1. (0001) hexagonal HfCo3B2 surface (P6/mmm), HfB2 termination above 3 Co: DFT-r2SCAN electron work function 4.07 eV
2. 3C-SiC(001) with a LaPd5 overlayer: DFT-r2SCAN interfacial energy 0.76 J m-2
3. Pm-3m RbGeI3(100) on Pm-3m PbTiO3(100): r²SCAN+rVV10 ideal work of separation 0.52 J m-2, d_min (film–substrate) 1.95 Å, potential step due to the interface dipole 1.91 eV
4. triclinic Mn24Co5 (P1): DFT-r2SCAN (remark: metallic, and in good metals electrons carry most of the heat) Pugh ratio (K/G) 1.48, longitudinal sound velocity 4.79 km/s, shear sound velocity 2.86 km/s, mean sound velocity v_m 3.16 km/s, Debye temperature 397 K, minimum lattice thermal conductivity 1.0 W m⁻¹ K⁻¹
5. CaFe3(CO3)4 (R3): r²SCAN+U ΔE_hull 18 meV/atom, ρ 3.50 g/cm3
6. trigonal Sr3TaAl2O9 (P-3m1), Ba substitutional on Sr (BaSr) (site 2 of 2), sublattice concentration 1/9: DFT-PBEsol density of states within about 0.4 eV of the Fermi energy 0.364 states/eV per atom
7. BiHf17Sn6O48 (C2): DFT-HSE06 theoretical band-gap energy 1.90 eV
8. B19 WIr: DFT-r2SCAN (remark: without LO-TO splitting) highest phonon wavenumber at q = 0 (without LO–TO splitting) 185 cm^-1
9. rhombohedral Tl2PbBe2F8 (R-3m): r²SCAN+rVV10 shifted to the HSE06 gap static refractive index n(0) 1.76, clamped-ion dielectric permittivity ε(∞) 3.09, n(589 nm) 1.79, long-wavelength refractive-index anisotropy 0.019, double refraction for 589 nm light 0.025, Abbe no. 35
10. CdMn2Rh3 (P4/mmm): DFT-PBEsol E_form -0.10 eV per atom
11. monoclinic Cs2Rb2Ag2PAs (Pm): DFT-r2SCAN E_form -0.45 eV per atom
12. cubic ordered Mg0.25Cd0.75O (P-43m), N substitutional on O (NO): r²SCAN with HSE06 band edges unpaired electron count at charge +2 1, unpaired electron count at charge +1 2, unpaired electron count at charge 0 1, unpaired electron count at charge -1 0.00
13. Na6CaI8 (Fm-3m): r²SCAN+rVV10 (remark: without LO-TO splitting) highest phonon wavenumber at q = 0 (without LO–TO splitting) 196 cm^-1
14. monoclinic BaAl2SnS6 (C2/c): r²SCAN+rVV10 Al quadrupolar coupling magnitude 2.05 MHz, highest-frequency Al NQR line 0.579 MHz, EFG V_zz (Sn) 4.46 ×10²¹ V/m², EFG asymmetry (Sn) 0.73
15. triclinic ZnFeP2O7 (P-1): r²SCAN+U shifted to the HSE06 gap photon energy at which the direct absorption coefficient reaches 1 μm⁻¹ 4.56 eV, theoretical onset–gap separation (E_onset − E_gap) 0.65 eV, photon energy at which the direct absorption coefficient reaches 10 μm⁻¹ 6.58 eV, direct-transition absorption coefficient α(589 nm) 0.00 per μm, ideal solar conversion efficiency of a 0.5 micron thick PV cell without phonon-assisted absorption 0.0 %
16. (112) monoclinic Pa3Pd7P4 surface (C2/m): the study of a molecule's splitting in DFT (r²SCAN, on a path from the gas that only a learned potential relaxed) (remark: on (112)) H2S dissociation barrier starting from the gas-phase molecule at the r2SCAN level 0.00 eV
17. Nb3TeI4Cl3 (P3m1): r²SCAN+rVV10 ΔE_hull 2 meV/atom, E_coh 4.01 eV per atom, ρ 5.25 g/cm3, heat of formation with spin-orbit effects included -1.038 eV per atom
18. Th2S5 (Pbcn), Cl on S's site, site 4c at 0 0.75 0.25: r²SCAN with HSE06 band edges (remark: further charges may be stable) (-/+) CTL above the VBM 2.20 eV, (-/+) CTL below the CBM 0.53 eV, (3-/-) CTL above the VBM 2.24 eV, (3-/-) CTL below the CBM 0.50 eV
19. Pb2HgCl4 (C2/m): r²SCAN+rVV10 energy separation between the two highest valence bands 0.72 eV
20. LaCu12Be (Fm-3c): DFT-r2SCAN mean Bader basin volume V_Bader of La 21.6 Å3, mean Bader basin volume V_Bader of Cu 13.4 Å3, mean Bader basin volume V_Bader of Be 2.7 Å3
21. CrRh (P4/mmm): LAK density of states within about 0.4 eV of the Fermi energy 0.913 states/eV per atom
22. orthorhombic Zr2Rh2Zn (Immm): DFT-r2SCAN absorption cross section per unit volume of a small sphere in water from 400 to 700 nm 13 μm²/μm³, absorption cross section per unit volume of a small sphere in water from 700 to 1350 nm 5.2 μm²/μm³
23. Ti4PbC2Se (P-6m2): DFT (LDA) density of states within about 0.2 eV of the Fermi energy 0.476 states/eV per atom
24. Ag3AuSeS (I213), Co on Ag's site, site 12b at 0.37 0 0.25, in the growth that favours it most: r²SCAN with HSE06 band edges (remark: further charges may be stable) formation energy E_f of the defect with charge +1 for a Fermi level at the top of the valence band 0.59 eV
25. orthorhombic Rb2AgNbSe4 (Fddd): r²SCAN+rVV10 atomic volume 31.6 Å³ per atom [lab value: volume = 32.20 Å³/atom (diffraction)]
26. orthorhombic YAu3 (Pmmn): DFT-r2SCAN E_form -0.76 eV per atom
27. monoclinic Cu2Ga2TeSe3 (C2): DFT-r2SCAN EFG V_zz (Cu) 0.93 ×10²¹ V/m², EFG asymmetry (Cu) 0.15, Cu quadrupolar coupling magnitude 4.95 MHz, highest-frequency Cu NQR line 2.48 MHz, EFG V_zz (Ga) 0.61 ×10²¹ V/m², EFG asymmetry (Ga) 0.86
28. orthorhombic Zr2AuAg (Pmmm): DFT-r2SCAN E_form -0.27 eV per atom
29. Fm-3m ThN(100) on P-3c1 Mg4Nb2O9(0001): r²SCAN+rVV10 d_min (film–substrate) 2.17 Å, potential step due to the interface dipole 0.15 eV
30. a-Hf0.62Al0.38O1.81: r²SCAN+rVV10 (remark: a learned potential made the glass) electronic dielectric constant 3.89, ε_static 17.2
31. Co2TiSn (P63/mmc): DFT-r2SCAN average net Bader charge per Co atom -0.63 e, average net Bader charge per Ti atom 1.34 e, average net Bader charge per Sn atom -0.07 e
32. monoclinic Mg2Cd2Te3Se (C2), In substitutional on Cd (InCd), in the growth limit that most favours this defect: r²SCAN+rVV10 with HSE06 band edges (remark: further charges may be stable) formation energy (E_F = E_g/2) 0.08 eV